Calculated properties

According to r²SCAN, antiperovskite Mn₃InN has a volume of 14 Å³/atom.
According to PBEsol, MgTeO₄ (space group I4̄, No. 82) (fixed MgSeO₄ cell) has a lowest optical phonon at the zone centre (negative if imaginary) of 115.7 cm⁻¹.
At the r2SCAN+U level, InSnMoO6 (space group P42nm) shows a bulk modulus of 212 GPa.
At the r²SCAN level, Nb₂VB₆ (space group P6/mmm, No. 191) shows a shear modulus of 224 GPa, a Young's modulus of 536 GPa, a Poisson ratio of 0.20, a density of 6.36 g/cm³, a hydrostatic bulk modulus of 293 GPa and a universal anisotropy index of 0.22.
At the r²SCAN level, HfZnGe (space group P4/nmm, No. 129) shows a states at the Fermi level per eV per atom of its element (Hf 5d) of 0.78, a states at the Fermi level per eV per atom of its element (Zn 3d) of 0.018, a states at the Fermi level per eV per atom of its element (Ge 4s) of 0.062 and a states at the Fermi level per eV per atom of its element (Ge 4p) of 0.13.
According to PBE0, corundum-type indium oxide (space group R3̄c, No. 167) has a calculated least direct gap of 3.47 eV, a density of 7.28 g/cm³ and an energy above competing phases of 26 meV/atom. Experimentally, it has a density of 7.3115 g/cm³ (α, corundum). Experimentally, In2O3 (Ia-3) has a band gap of 2.61 eV.
At the r²SCAN level, Ba2MgIn4Al3 (space group P-4m2) shows a states at the Fermi level of 0.25 per eV per atom.
At the r2SCAN+U level, Sr₂FeNpO₆ (space group P2₁/c, No. 14) shows an effective density of valence states at 300 K of 2.7e+20 per cm³, a distance to the next valence band of its spin of 0.00 eV and a distance to the valence top of the other spin of 0.97 eV.
At the r²SCAN level, Ta₄Mn₅Al (space group P4/mmm, No. 123) shows an interband ε2 (0.5 eV) of 47, an interband ε2 (0.75 eV) of 36, an interband ε2 (1 eV) of 32, an interband ε2 (1.25 eV) of 27, an interband ε2 (1.5 eV) of 30 and an interband ε2 (2 eV) of 29.
At the r²SCAN level, YAG (YAG) shows a formation energy of -3.6 eV/atom. Experimentally, it has a formation enthalpy of -7177 kJ/mol (298 K, calorimetry).
According to r²SCAN, the complex formed by a N vacancy defect and a C-for-N substitution (VN–CN) in boron nitride (BN) (space group F4̄3m, No. 216) (remark: C_N–v_N can rearrange into a lower defect) has a transition level above valence band (+2/+1) of 0.52 eV, a transition level above valence band (+1/0) of 0.87 eV, a transition level above valence band (0/-1) of 4.62 eV and a transition level above valence band (-1/-2) of 4.75 eV.
According to r²SCAN, Gd₃Os₂O₁₀ (space group P1̄, No. 2) has an electrons per atom (filled shells, Gd 5d) of 1.1, a band centre from the Fermi level (filled shells, Gd 5d) of -4.23 eV, an electrons per atom (filled shells, Gd 4f) of 7.1, a band centre from the Fermi level (filled shells, Gd 4f) of -3.89 eV, an electrons per atom (filled shells, Os 5d) of 5.2 and a band centre from the Fermi level (filled shells, Os 5d) of -5.58 eV.
At the r²SCAN level, NiAlP (space group F-43m) shows an interband ε2 (0.5 eV) of 3.8, an interband ε2 (0.75 eV) of 6.2, an interband ε2 (1 eV) of 10, an interband ε2 (1.25 eV) of 8.9, an interband ε2 (1.5 eV) of 8.0 and an interband ε2 (2 eV) of 10.
According to r2SCAN+rVV10 shifted to the HSE06 gap, Cs2K2ZnBi2 (space group R-3m) has a calculated onset above band gap of 0.62 eV, an onset of direct absorption at 10 per μm of 2.19 eV, a direct absorption at 589 nm of 7.0 per μm and an efficiency of an ideal solar cell 0.5 μm thick by direct absorption of 17.8 %.
At the r2SCAN with HSE06 band edges level, an interstitial Ru atom (Ruᵢ) in aluminum nitride (AlN) shows a transition level above valence band (+3/+2) of 0.72 eV, a transition level below conduction band (+3/+2) of 4.88 eV, a transition level above valence band (+2/+1) of 3.52 eV, a transition level below conduction band (+2/+1) of 2.07 eV, a transition level above valence band (-1/-2) of 4.97 eV and a transition level below conduction band (-1/-2) of 0.63 eV.
At the PBEsol+DMFT level, ordered FeCo₂Si₁.₅Ge₀.₅ (space group Pmm2, No. 25) (uniaxial strain ∥ [001]: -2%) shows a largest lasting moment of a d shell in the paramagnet of 1.733 μB and a largest instantaneous moment of a d shell of 2.250 μB.
At the r²SCAN level, vanadium monoxide (VO) (space group F4̄3m, No. 216) (remark: not the ground state) shows a density of 4.640 g/cm³, a mean distance to the nearest neighbour of 1.981 Å, a lattice constant a of 4.576 Å and a shortest distance from V to another atom of 1.981 Å. Experimentally, VO (Fm-3m) has a density of 5.758 g/cm³.
At the r²SCAN level, NbMoB₂ (space group Pmc2₁, No. 26) shows an interband ε2 (3 eV) of 15 and an interband ε2 (5 eV) of 14.
At the r2SCAN+U and HSE06 level, SrLaMnSbO₆ (space group Pc, No. 7) shows an elastic constant (C46) of -0.1 GPa.
At the r²SCAN level, Cd2Ge2As3N (space group C2) shows a net magnetic moment of 0.0 μB/atom.
At the HSE06 level, an Al-for-Sn substitution (AlSn) in strontium stannate (SrSnO₃) (space group Imma, No. 74) (remark: The perfect crystal gains by a distortion that a defect or a carrier set off in another calculation, so it is probably unstable at 0 K, and these numbers are for the undistorted form) shows a transition level above valence band (+1/-1) of 1.00 eV and a transition level below conduction band (+1/-1) of 2.47 eV.
According to r²SCAN, NbFeNiRh (space group Pmmm, No. 47) has an electrons per atom (filled shells, Rh 4d) of 8.3 and a band centre from the Fermi level (filled shells, Rh 4d) of -3.46 eV.
At the r²SCAN level, Ca3ZnON2 (space group P4/mmm) (at 300 K) shows a median free path (heat carriers) of 32 nm, a median speed (heat carriers) of 3.5 km/s and a median lifetime (heat carriers) of 8.2 ps.
According to r²SCAN, cubic rubidium cadmium fluoride has a strongest infrared line of 421 cm-1, a strongest infrared line's intensity of 480 km/mol, a total infrared intensity of 915 km/mol and a highest polar longitudinal frequency of 476 cm-1.